Measured properties

Experiment gives Er3Cu4Sn4 (Immm, Z = 2, powder diffraction) a unit cell volume of 441.6 Å³.

Experiment gives C3H2O2N (P21/c, Z = 4, diffraction) a unit cell volume of 333.5 Å³.